First-principles data

formula	symmetry	system	theory	remark	top zone-centre optical mode [cm⁻¹]	experimental value
Yb2AlSi2	P4/mbm	-	r²SCAN	without LO-TO splitting	405	-
ZnMgGe	F-43m	-	PBEsol	without LO-TO splitting	233	-
TlNiCoMn	F-43m	-	r²SCAN	without LO-TO splitting	222	-
NiAs-type SnPt	-	-0.8% biaxial strain parallel to (11-20)	WC	without LO-TO splitting	192	-
VMg3O4	P2/c	-	r2SCAN+U	without LO-TO splitting	595	-
Rh6ZrSc	P4/mmm	-	PET-OMat-S (machine-learned potential)	without LO-TO splitting	237	-
Zn2P2S6	C2/m	-	r2SCAN+rVV10	without LO-TO splitting	565	highest zone-centre phonon = 580.4 cm⁻¹ (monoclinic layered, 10 K, Raman spectroscopy)
NbCa5O6	C2/m	-	SevenNet-l3i5 (machine-learned potential)	without LO-TO splitting	431	-
SnMnSr2O6	I4/m	-	PBEsol	without LO-TO splitting	757	-
PtS	P4_2/mmc	under +0.75% shear between [110] and [001]	PET-MAD-S 1.6 (machine-learned potential)	without LO-TO splitting	477	-
GaZr5	P4/mmm	-	HISS	without LO-TO splitting	210	-
CuLa2O4	Cmce	-	r²SCAN	has imaginary modes; without LO-TO splitting	659	highest zone-centre phonon = 684 cm⁻¹ (10 K, infrared reflectance with Kramers-Kronig analysis)
La4Se3SCl4	Pm	-	PBEsol	without LO-TO splitting	246	-
PuPO4	P2_1/c	-	r²SCAN	without LO-TO splitting	1083	-
CaMnFeF6	P42nm	-	r2SCAN+U	without LO-TO splitting	475	-
CuAcOTe	P4/nmm	-	r2SCAN+D4	without LO-TO splitting	405	-
InBNP	P3m1	at 10 gigapascals	PBEsol	without LO-TO splitting	982	-
alpha-Mo3Sm2O12	-	-	r²SCAN	without LO-TO splitting	933	-
Bi4Se3	R-3m	-	GFN1-xTB (tight binding)	without LO-TO splitting	209	-
Fe3YLa2Si6	C2/m	-	PBEsol	without LO-TO splitting	388	-
Ni4Au2Pt	Cmmm	-	MACE-MPA-0 (machine-learned potential)	without LO-TO splitting	227	-
RuSc2Si2	C2/m	-	r²SCAN	without LO-TO splitting	421	-
Sn2MnBa3O9	P-3m1	-	r2SCAN+U	without LO-TO splitting	751	-
Mg3PtGa3Ge2	P-62m	-	PET-OMAD-S (machine-learned potential)	without LO-TO splitting	231	-